At the r2SCAN meta-GGA level, CdGeN2 (space group P41212) shows an atomic volume of 13.5 Å³ per atom. According to DFT (PBEsol), zircon-type VLuO4 (space group I41/amd, No. 141) (remark: without LO-TO splitting) has an ω_max(Γ) of 905 1/cm. When it is measured, the highest zone-centre phonon is 900 cm⁻¹ (single crystal, polarized micro-Raman spectroscopy). At the r²SCAN+rVV10 level, mixed-valence perovskite AuCsBr3 shows a density of 5.69 g/cm^3, an E_compound − E_competing phases of -48 meV atom⁻¹ and a cohesive energy of 2.83 eV/atom. At the r2SCAN meta-GGA level, Ga3Hf5H (space group P63/mcm, No. 193) shows an atomic volume of 17.2 Å³ per atom. At the Boltzmann equation in PET-OMat, on a structure that the potential relaxed and DFT didn't level, SmThN2Br (space group P3m1) (temperature: 300) shows a mean phonon thermal conductivity κ_ph at 300 K from the Peierls-Boltzmann equation with a learned interatomic potential of 7.00 W m⁻¹ K⁻¹, a lattice thermal conductivity along the most conductive direction at 300 K from the Boltzmann transport equation with a machine-learned potential of 9.66 W m⁻¹ K⁻¹, a lowest principal lattice thermal conductivity (LTC) at 300 K from a phonon BTE calculation with a machine learning potential (MLP) of 1.66 W m⁻¹ K⁻¹, a κ_L anisotropy (max/min) at 300 K from the phonon BTE with an ML potential of 5.80, an average lattice thermal conductivity without isotope scattering at 300 K from the Boltzmann transport equation with a machine-learned interatomic potential of 7.16 W m⁻¹ K⁻¹ and an average phonon linewidth as a percentage of frequency at 300 K from a BTE calculation with a machine learning potential (MLP) of 1.5 %. At the r2SCAN meta-GGA level, Li2CaMgCl6 (space group C2/m) shows a computed minimum direct energy gap of 6.38 eV. According to r²SCAN+rVV10, YGeBi (space group Cmcm, No. 63) has a density of 8.11 g/cm^3, a cohesive energy of 4.33 eV/atom and a Fermi-level density of states of 0.312 per eV per atom. According to PET-OMat-S (machine-learned potential), Ag2CuRu (space group P3m1) has a minimum optical phonon frequency ω_min at the Γ point (imaginary modes negative) of 51.37 1/cm. At the r2SCAN meta-GGA level, a Nb3ZrC4(11-20) slab (space group R-3m, No. 166) (4.8 Å film) shows a DOS within ~0.2 eV of E_F of 0.493 states/eV per atom. At the r2SCAN meta-GGA level, CdNa2O2 (space group I4/mmm, No. 139) shows a r2SCAN electronic dielectric constant of 3.59. At the r2SCAN meta-GGA level, Nb2BN (space group Cmcm, No. 63) shows a current spin polarisation (positive for majority spin) of 0.0 %, a min. plasma freq. over all directions of 3.06 eV, a maximum plasma frequency over all directions of 5.58 eV, a resistivity–MFP product of 14.8 10⁻¹⁶ Ω m², a ρ_0λ along the optimal transport axis of 11.3 10⁻¹⁶ Ω m² and a worst-axis ρλ product of 28.3 10⁻¹⁶ Ω m². According to WC, Mo2AsP (space group P-6m2, No. 187) has a DOS within ~0.2 eV of E_F of 0.414 states/eV per atom and an avg. Fermi velocity v_F of 5.989 10⁵ m/s. At the r2SCAN meta-GGA level, Sn2CuTl3S6 (space group P63, No. 173) shows a static dielectric constant of 25.7. At the DD-r²SCANH with spin-orbit coupling level, Zr2ScNaN4 (space group R-3m, No. 166) shows a computed VBM–CBM gap of 2.50 eV. According to DFT (PBEsol), WTa2 (space group P-3m1) has a bulk resistivity at room temperature of 10.9 micro-ohm cm. According to DFT (PBE), cubic Laves phase Rh2Sr has an atomic volume of 19.4 Å³ per atom. According to DFT (PBEsol), PbPd3 (space group Pm-3m, No. 221) has a lattice constant a of 4.038 Å, a density of 13.28 g/cm^3 and an average nearest-neighbour interatomic distance of 2.855 Å. In experiments on PbPd3 (Pm-3m), a = 4.031 Å (296 K, powder XRD) and the density is 13.32 g/cm³ (synthetic). At the PBE+D3(BJ) level, a rutile-type SiO2(110) slab (5.9 Å film) shows a valence band maximum below the vacuum level of 8.10 eV. In experiments on SiO2 (amorphous), the surface ionisation energy is 9.4 eV. According to HSE06 hybrid DFT, Sr2InTa3O11 (space group P63/m) has a computed minimum direct energy gap of 5.63 eV, a computed E_gap with SO coupling of 5.48 eV, a density of 7.92 g/cm^3 and an E_compound − E_competing phases of 35 meV atom⁻¹. At the r2SCAN meta-GGA level, NbVN2 (space group P-6m2) shows a basal-plane ρλ of 23.49 10⁻¹⁶ Ω m² and a (ρλ)_c of 19.13 10⁻¹⁶ Ω m². According to VASP (PBEsol), GaP, doped with 10^17.5 cm⁻³ Be and 10^17.3 cm⁻³ S, grown at 1000 °C with anion share 0 has a log10 of the free hole concentration p in cm⁻³ of 17.02, an acceptor binding energy of 0.0392 eV, a log10 of the number of compensating elementary charges per cm³ of 17.3 and a supersaturation in energy terms of -0.563 eV. At the r2SCAN meta-GGA level, SnAg2BaSe4 (space group I-42m, No. 121) shows a density of 5.76 g/cm^3 and a cohesive energy of 3.50 eV/atom. Experimentally, SnAg2BaSe4 (orthorhombic, I222) has a density of 5.941 g/cm³ (X-ray density). At the RPBE+D3 level, a sheet of GeSSe (space group P3m1, No. 156) (3 layers) shows a cleavage energy of 0.29 J/m². According to r2SCAN meta-GGA, Ta2ScGdB6 (space group Pmc21, No. 26) has a density of 9.16 g/cm^3, a cohesive energy of 6.82 eV/atom and a Fermi-level density of states of 0.24 per eV per atom.